formula	volume of the unit cell (experimental) [Å³]
InOF (Fddd, Z = 16, diffraction)	599.1
SiB3 (Imma, 64 atoms per cell, single crystal, 295 K, single-crystal X-ray diffraction)	655.3
LuH9C5N2O8 (C2221, 100 atoms per cell, 293 K, diffraction)	1009
NbN (δ', anti-NiAs type, P63/mmc, 4 atoms per cell, nominal formula, NbNx)	42.23
DyMg2 (P63/mmc, 12 atoms per cell, 4 K, neutron powder diffraction)	304.5
NiSn (NiAs type, P63/mmc, Z = 2)	75.19
CaP2H6O9 (P-1, 36 atoms per cell, diffraction)	376.8
TlNiF3 (hexagonal, P63/mmc, 30 atoms per cell, 298 K)	428.8
CaMgNiH4 (cubic, P213, 28 atoms per cell, powder, diffraction)	304.8
KAl3(SO4)2(OH)6 (alunite, R-3m, hexagonal axes, 78 atoms per cell)	730.4
IrSn2 (fluorite, Fm-3m, Z = 4, 298 K)	254.8
NiSbS (P213, 12 atoms per cell)	208.8
YPO4 (xenotime, I41/amd, Z = 4, natural mineral)	286.7
VC (B1 (NaCl), Fm-3m, 8 atoms per cell)	72.3
LuPt3 (Pm-3m, 4 atoms per cell, X-ray powder diffraction)	65.3
Cr2CoO4 (Fd-3m, 56 atoms per cell, diffraction)	579